Laboratory data

Na3B3H4O8 (Cc, 72 atoms per cell, 293 K, diffraction) by measurement -> unit cell volume 684 Å³
Sm4Si2O7Se3 (tetragonal, I41/amd, Z = 8) by measurement -> unit cell volume 2050 Å³
VI3 (R-3, hexagonal axes, Z = 6, X-ray diffraction) by measurement -> unit cell volume 825 Å³
C7H5N (P21/c, Z = 4, 296 K, diffraction) by measurement -> unit cell volume 494 Å³
CrPtSi (Pnma, Z = 4, powder XRD) by measurement -> unit cell volume 171 Å³
Pr2InGe2 (P4/mbm, Z = 2, X-ray diffraction) by measurement -> unit cell volume 247 Å³
Ag4SeI2O4 (Pna21, Z = 4, diffraction) by measurement -> unit cell volume 872 Å³
HgBa2Ca2Cu3O8 (P4/mmm, 16 atoms per cell) by measurement -> unit cell volume 234 Å³
Li2AgSb (F-43m, 16 atoms per cell, diffraction) by measurement -> unit cell volume 285 Å³
C (Fm-3, 240 atoms per cell, 296 K, diffraction) by measurement -> unit cell volume 2900 Å³
SrSO4 (Pnma, 24 atoms per cell, diffraction) by measurement -> unit cell volume 308 Å³
Li (Im-3m, 2 atoms per cell) by measurement -> unit cell volume 42 Å³
Li3Hg (DO_3, Fm-3m, 16 atoms per cell) by measurement -> unit cell volume 281 Å³
Li2CoPO4F (Pnma, 72 atoms per cell, 293 K, diffraction) by measurement -> unit cell volume 726 Å³
CuC5O2N3H5I (P21/c, Z = 4, 298 K, diffraction) by measurement -> unit cell volume 828 Å³
YCuMg (P-62m, Z = 3) by measurement -> unit cell volume 192 Å³
BaYFeO4 (Pnma, Z = 8, 295 K, diffraction) by measurement -> unit cell volume 767 Å³
CrSe (NiAs type, P63/mmc, 4 atoms per cell) by measurement -> unit cell volume 71 Å³
PbWO4 (I41/a, 24 atoms per cell, diffraction) by measurement -> unit cell volume 357 Å³
SiNi (Pnma, 8 atoms per cell, diffraction) by measurement -> unit cell volume 97 Å³
ZnS (wurtzite, P63mc, Z = 2) by measurement -> unit cell volume 79 Å³
C6H11O4N7 (P-1, Z = 2, 293 K, diffraction) by measurement -> unit cell volume 495 Å³
Nd2Fe17N3 (R-3m, hexagonal axes, Z = 3) by measurement -> unit cell volume 839 Å³
NdH3CSO7 (P43, Z = 4, 296 K, diffraction) by measurement -> unit cell volume 569 Å³
NdAuAl4Ge2 (rhombohedral, triangular Nd layers, R-3m, hexagonal axes, 24 atoms per cell, single crystal, hexagonal setting, X-ray diffraction) by measurement -> unit cell volume 485 Å³
LaOAgS (P4/nmm, 8 atoms per cell, X-ray diffraction) by measurement -> unit cell volume 148 Å³
K4Nb8SiP4O34 (P-4m2, 51 atoms per cell, diffraction) by measurement -> unit cell volume 721 Å³
BaMgP2O7 (P21/c, Z = 4, diffraction) by measurement -> unit cell volume 592 Å³
Mn3Ag2P4O14 (P-1, 46 atoms per cell, diffraction) by measurement -> unit cell volume 558 Å³
ScF3 (cubic ReO3-type, Pm-3m, 4 atoms per cell, synchrotron X-ray powder diffraction) by measurement -> unit cell volume 65 Å³
Fe3O4 (Fd-3m, 56 atoms per cell) by measurement -> unit cell volume 593 Å³
KRb2ScF6 (P21/c, 20 atoms per cell, 150 K, diffraction) by measurement -> unit cell volume 363 Å³